Simulation summary

Formula; Symmetry; Case; experiment; Theory; Remark; Volume per atom [Å³ per atom]
ordered PbHgSe1.5Te0.5; P3m1, No. 156; -; -; PBEsol; -; 30.4
copper magnesium aluminum selenide CuMg2AlSe4; Pmn2_1, No. 31; -; -; r2SCAN; -; 23.9
sodium silver bromide NaAgBr4; P2_1/c, No. 14; -; -; r2SCAN+rVV10; -; 28.1
rubidium manganese iron chloride Rb2MnFeCl6; Immm, No. 71; -; -; r2SCAN+U+rVV10; -; 24.8
Au4H4SeS3; Cm; -2.4% biaxial strain in the (100) plane; -; rVV10; -; 19.2
intermetallic Fe2AlCd11; Cm, No. 8; -; -; r2SCAN; -; 20.1
intermetallic Ta2Os3IrZn2; P-4m2, No. 115; -; -; r2SCAN; -; 14.8
ZrMoS2Te2; P3m1; -; -; LDA; -; 22.3
CoIrNi2Si6V2; Pc, No. 7; 2/2 SL; -; PBEsol; -; 13.6
Ta6Mn4CoPd; I4/mmm; -; -; PBEsol; -; 14.3
manganese cobalt germanide MnCo3Ge; R3m, No. 160; -; -; r2SCAN; -; 11.8
intermetallic LaTiIr2Al; I-4m2, No. 119; -; -; r2SCAN; -; 19.4
tetragonal strontium stannate; -; P = 6 GPa; SrSnO3 (Pnma) at ambient pressure: volume = 13.13 Å³/atom (diffraction); LDA; -; 12.5
intermetallic TaRu5Al4; P4/mmm, No. 123; -; -; AM05; -; 13.7
intermetallic Sc6TcTl2; P-62m, No. 189; -; -; r2SCAN; -; 22.6
indium manganese zinc fluoride In2MnZnF6; Fm-3m, No. 225; -1% equibiaxial strain in (110); -; r2SCAN+rVV10; -; 14.2
lanthanum yttrium silver fluoride LaY2Ag3F12; P3, No. 143; -; -; r2SCAN; -; 13.4
ordered In0.5Ga0.5F2; C2/c, No. 15; -; -; r2SCAN+rVV10; -; 18.4
Cl6CsLiTe; P312, No. 149; -; -; HSE06; -; 33.9
intermetallic RuIrGa2; Fm-3m, No. 225; -; -; r2SCAN; -; 13.6
intermetallic Mn2FeGa; P4/mmm, No. 123; -; -; BEEF-vdW; doubtful; 12.6
bismuth indium sulfide BiInS3; Cmc2_1, No. 36; -; -; PET-OMat-S+D3(BJ) (machine-learned potential); -; 26.4
Gd3Bi0.25Sb0.75O3; C2/m, No. 12; chemically disordered alloy; -; r2SCAN; -; 19.4
titanium niobium carbide TiNbC; R-3m, No. 166; -; -; PBEsol; -; 13.4